{"formula": "Si2PF11", "sg": "Cm", "xc": "r2SCAN+rVV10", "calculated band gap [eV]": 5.91}
{"formula": "tetragonal Ni4NaO4F", "sg": "I4/mmm", "xc": "HSE06 hybrid DFT", "calculated band gap [eV]": 4.27}
{"formula": "cubic Ag8SO3", "sg": "F-43m", "xc": "r2SCAN0+D4", "calculated band gap [eV]": 2.49}
{"formula": "CsSnH3", "sg": "Cm", "xc": "r2SCAN+rVV10", "calculated band gap [eV]": 2.55}
{"formula": "trigonal BaGeTeO6", "sg": "P312", "xc": "HSE06 hybrid DFT", "calculated band gap [eV]": 5.14}
{"formula": "tetragonal K3N6Cl", "sg": "P4/mmm", "xc": "HSE06 hybrid DFT", "calculated band gap [eV]": 5.19}
{"formula": "Li2CeBr2Cl4", "sg": "C2/m", "xc": "DD-r2SCANH with spin-orbit coupling", "calculated band gap [eV]": 2.99}
{"formula": "zinc-blende AlAs", "sg": "F-43m", "case": "at 8 GPa", "xc": "DFT-LDA", "calculated band gap [eV]": 1.38, "expt.": "AlAs (zinc blende, F-43m) at ambient pressure: band gap 2.1 eV (photoresponse of surface barrier contact)"}